crystal, symmetry, case, observed, method, remark, result
La2YFeBi, P4/mmm, -, -, r²SCAN+rVV10, -, "optical dielectric constant (real part, 633 nm) 3.9; imaginary part of the dielectric constant at a wavelength of 633 nm 19"
K2GdIrO6, Fm-3m, -, -, DFT (r2SCAN), -, V/N 14.3 Å³/atom
AgAuCl4 (silver tetrachloroaurate), C2/c, -, -, r²SCAN+D3(BJ), without LO-TO splitting, highest Γ-point phonon frequency 349 1/cm
SrY2RhO6, P2_1/c, -, -, DFT (r2SCAN), -, EFG Vzz (Y) -10.5 ×10²¹ V/m²; quadrupole asymmetry parameter for yttrium 0.80; EFG Vzz (Sr) -13.3 ×10²¹ V/m²; quadrupole asymmetry parameter for strontium 0.59; abs(CQ) for Sr 98.2 MHz; Sr NQR frequency ν_NQR (highest line) 15.9 MHz
Cs3Ga3V4O16, P-1, -, -, DFT (r2SCAN), -, electron effective mass at 7° from the b axis 2.1 m_0; me* at 4° from a 10 m_0; electron effective mass in a direction tilted 4 degrees from the perpendicular to the ab plane 41 m_0
ScHf2Sn, Cmcm, start: r²SCAN, -, G₀W₀@r²SCAN, -, G0W0 quasiparticle lifetime of electrons 2 eV above the Fermi level 3.8 fs; G₀W₀ IMFP for 2 eV electrons 1.2 nm; τh at 2 eV (G₀W₀) 3.5 fs; hole IMFP at 2 eV (G0W0) 0.8 nm; G₀W₀ IMFP for 5 eV electrons 0.2 nm
Sn3ZnO4, Amm2, under biaxial strain of -3% in the (001) plane, -, HSE06+D3, -, softest optical mode frequency at q = 0 (negative if unstable) 80.45 1/cm
RbWF6 (rubidium hexafluorotungstate(V)), P-1, -, -, r²SCAN+U, -, saturation magnetization 0.091 T
β-silicon nitride, -, complex of a nitrogen vacancy defect and a silicon vacancy defect, -, hybrid DFT (HSE06), shallow levels aren't counted, max. stable charge state 2 e; most negative stable charge state -3 e
Y6Ni2S, P2_1/c, -, -, DFT (r2SCAN), -, ωp 1.54 eV; Fermi velocity vF (rms) 1.61 ×10⁵ m/s; bulk resistivity × electron mean free path 36.4 ×10⁻¹⁶ Ω m²; smallest principal plasma frequency 1.48 eV; largest principal value of ωp 1.64 eV; ρ0λ along the best axis 33.2 ×10⁻¹⁶ Ω m²
TlMnAs3S6, P31c, -, -, DFT (r2SCAN), -, Mn-site μ_spin magnitude (incl. SOC) 4.34 Bohr magnetons
half-Heusler HfRhAs, F-43m, -, -, DFT (r2SCAN), -, cell parameter a 6.045 angstrom
PdAs2 (palladium diarsenide), C2/c, -, PdAs2 (Pa-3): volume 17.81 Å³/atom (diffraction), DFT-LDA, -, V/N 18.9 Å³/atom
(110) Cu2HgSiSe4 surface, Pmn2_1, "HgSe-terminated, with CuSe beneath", -, DFT (r2SCAN), -, surface energy γ 0.21 J m⁻²
SrZn2As2, P-3m1, -, -, AFQMC on cohesion (against r²SCAN), -, auxiliary-field quantum Monte Carlo correction to the cohesive energy -0.05 eV atom⁻¹
Hf2RhCu, P4/mmm, -, -, DFT (r2SCAN), -, (ρλ)_max (worst transport axis) 11.7 ×10⁻¹⁶ Ω m²